DFT results

We ran r2SCAN on trigonal PdHg2Cs3F9 (P-3m1) and found that its effective hole mass parallel to the ab plane is 1.1 m0 and its hole mass parallel to the c-axis is 1.3 m0. When a missing Cd atom (V_Cd) in rhombohedral AlCdAsSe (R3m) (defect formation energy minimized over growth conditions) is calculated with r²SCAN+rVV10 with HSE06 band edges (remark: further charges may be stable), the formation energy at the VBM for charge state -1 is 2.51 eV and the formation energy at the VBM for charge state -2 is 3.74 eV. When K2ZnS2 (Ibam) is calculated with r²SCAN+rVV10, the potassium 3p occupation number per atom is 6.0, the occupied K 3p band center relative to the valence band maximum is -13.07 eV, the zinc 3d occupation number per atom is 10, the occupied Zn 3d band center relative to the valence band maximum is -5.67 eV, the sulfur 3p occupation number per atom is 5.3 and the occupied S 3p band center relative to the valence band maximum is -1.26 eV. We ran r²SCAN+rVV10 with HSE06 band edges on C2/c ZrMo2O8(001) on F-43m GaAs(110) and found that its valence-band offset (film minus the substrate) is -3.87 eV and its conduction-band offset (film minus the substrate) is -0.843 eV. We ran r2SCAN on Ti3InCN (P-3m1) and found that its theoretical electronic band gap is 0.0 eV. We ran r²SCANh on monoclinic Pb6STe5 (C2/m) and found that its theoretical electronic band gap is 1.3 eV. We ran r2SCAN on monoclinic YB12H12 (C2/c) and found that its electron m* (∥ b) is 0.66 m0 and its effective electron mass in the a direction is 2.2 m0. When F replacing O (F_O) in rhombohedral Si5O25P6 (R-3) (Wyckoff position 18f (0.06, 0.21, 0.96), at the chemical potential limit most favorable to the defect) is calculated with r²SCAN with HSE06 band edges, the formation energy at the VBM for charge state +1 is -2.57 eV, the formation energy at the VBM for charge state 0 is 2.73 eV and the formation energy at the VBM for charge state -1 is 7.09 eV. We ran PBEsol on P substituting for S (site 1 of 2) in Y4CS3 (I4/mmm) (1 in 12) and found that its DOS within ~0.4 eV of EF is 0.273 states/eV per atom. We ran r2SCAN on tetragonal GaMg2BaGe (I4mm) and found that its ωp is 3.73 eV, its square root of the mean-square Fermi velocity is 6.71 ×10⁵ m/s, its ρλ is 24.6 ×10⁻¹⁶ Ω m², its minimum plasma energy ħω_p is 2.77 eV, its maximum Drude plasma frequency is 4.12 eV and its product of resistivity and electron mean free path along the most favourable axis is 21.0 ×10⁻¹⁶ Ω m². When orthorhombic PbFeO4B (Pnma) is calculated with r²SCAN+U, the energy above the convex hull is 0.0 meV/atom, the density ρ is 6.31 g/cm³ and the formation energy with SOC is -1.947 eV per atom. When orthorhombic ordered Sn0.5Ge0.5S (Pmc21) is calculated with r²SCAN+rVV10 and r²SCAN, the stiffness coefficient c11 is 90.3 GPa, the stiffness coefficient c12 is 35.2 GPa, the stiffness coefficient c13 is 17.4 GPa, the stiffness coefficient c22 is 39.8 GPa, the stiffness coefficient c23 is 15.3 GPa and the stiffness coefficient c33 is 54.1 GPa. When Ti2Pd2InBi (I-42d) is calculated with r²SCAN shifted to the HSE06 gap, the n∞ is 4.89, the ε∞ is 23.9, the refractive index at 589 nm is 4.41, the long-wavelength birefringence is 0.023, the refractive-index anisotropy at 589 nm is 0.051 and the absorption threshold for vertical transitions at α = 1 μm⁻¹ is 0.97 eV. We ran r²SCAN + spin-orbit coupling on conduction electrons in orthorhombic WMg3N3 (Cmcm) (remark: The undoped crystal's own electrons and holes change the coefficient by 10 μV/K or more up to 10²⁰ per cm³ at 300 K, up to 10²⁰ at 600 K and up to 10²¹ at 900 K, and the second set's often at heavier doping and lower temperature too. Those values, of which some even have their sign reversed, hang on the overlap, and on giving electrons and holes the same relaxation time. r2SCAN can close a real gap) and found that its maximum S²σ/τ at 300 K is 0.78 ×10¹⁰ W/(m K² s), its maximum S²σ/τ at 600 K is 0.82 ×10¹⁰ W/(m K² s) and its maximum S²σ/τ at 900 K is 0.58 ×10¹⁰ W/(m K² s). When Ba2Fe3F10 (P21/c) is calculated with r²SCAN+U, the B/G is 2.86, the longitudinal sound velocity is 4.48 km/s, the shear wave velocity is 2.19 km/s, the mean sound velocity vm is 2.46 km/s, the Debye temperature is 302 K and the minimum lattice thermal conductivity is 0.84 W/mK. When tetragonal MgAs4 (P41212) is calculated with r²SCAN+rVV10, the V/N is 23 Å³/atom. As measured, MgAs4 (P41212) has a volume of 22.91 Å³/atom (diffraction). When Sc6GeAs3P2 (C2/m) is calculated with r2SCAN, the Vzz at the Ge nucleus is 6.17 ×10²¹ V/m², the electric field gradient asymmetry η at the germanium nucleus is 0.41, the absolute value of eQV_zz/h at the germanium nucleus is 29.3 MHz, the highest pure quadrupole resonance frequency of germanium is 4.81 MHz, the Vzz at the P nucleus is 0.16 ×10²¹ V/m² and the electric field gradient asymmetry η at the phosphorus nucleus is 0.10. We ran BEEF-vdW on a (100) thin film of Al8Cu (t_film ≈ 8 Å, surface ∥ parent {110}_cubic) and found that its workfunction is 4.0 eV. We ran HSE06 on monoclinic Nb3Bi4LiO14 (C2/c) and found that its theoretical electronic band gap is 4.1 eV. When it is measured, the band gap is 3.0 eV. When the interface of β-(In0.125Ga0.875)2O3 with β-(Al0.125Ga0.875)2O3, strained to β-(Al0.125Ga0.875)2O3 (001) is calculated with a dielectric-dependent hybrid + spin-orbit coupling (remark: this method failed a lab check: barrier for holes), the valence-band offset (first layer minus the second layer) is 0.004 eV. When a (100)-oriented surface of tetragonal IrGaO4 (I41md) (O termination above GaIrO2) is calculated with r2SCAN, the specific surface energy is 1.2 J m-2. We ran band alignment in G0W0 (on r²SCAN's bands) on a (001)-oriented surface of monoclinic AlKTe2 (C2/c) and found that its surface ionisation potential of the most stable crystal face from one-shot GW is 6.08 eV and its surface EA (G0W0) is 2.40 eV. We ran r²SCAN+SOC on orthorhombic PdBa2Ge (Amm2) and found that its V/N is 32 Å³/atom. When tetragonal Al4Co5Si (P4/mmm) is calculated with r2SCAN, the Vzz at the Si nucleus is -0.99 ×10²¹ V/m² and the electric field gradient asymmetry η at the silicon nucleus is 0.00. When RbAg2AuS2 (C2/m) is calculated with MVS, the hole effective mass mh* harmonically averaged over directions is 0.597 m0. We ran HSE06 on tetragonal MoSrO3 (P4/mmm) and found that its theoretical electronic band gap is 0.0 eV. When rhombohedral Ta2GeC (R3m) is calculated with r2SCAN, the bulk modulus B is 229 GPa. When orthorhombic Sn2Ga2Sr3 (Immm) is calculated with r2SCAN, the tin 5p occupation number per atom is 3.6 and the centroid of the occupied Sn 5p PDOS (EF = 0) is -1.99 eV. We ran r2SCAN on tetragonal Nb2HfGe2 (P4/mbm) and found that its ε2^inter(0.5 eV) is 50, its ε2^inter(0.75 eV) is 50, its ε2^inter(1 eV) is 41, its ε2^inter(1.25 eV) is 36, its ε2^inter(1.5 eV) is 27 and its ε2^inter(2 eV) is 22. We ran vdW-DF3-opt2 on CdSiP2 (I-42d) (remark: without LO-TO splitting) and found that its top zone-centre optical mode is 467 cm^-1. We ran r²SCAN+rVV10 on RbCdRhBr6 (P312) and found that its E_f is -1.0 eV per atom. We ran r2SCAN on rhombohedral In2Ag7Sr3 (R-3m) and found that its Vzz at the In nucleus is -5.09 ×10²¹ V/m², its electric field gradient asymmetry η at the indium nucleus is 0.00, its absolute value of eQV_zz/h at the indium nucleus is 95.0 MHz and its highest pure quadrupole resonance frequency of indium is 15.8 MHz.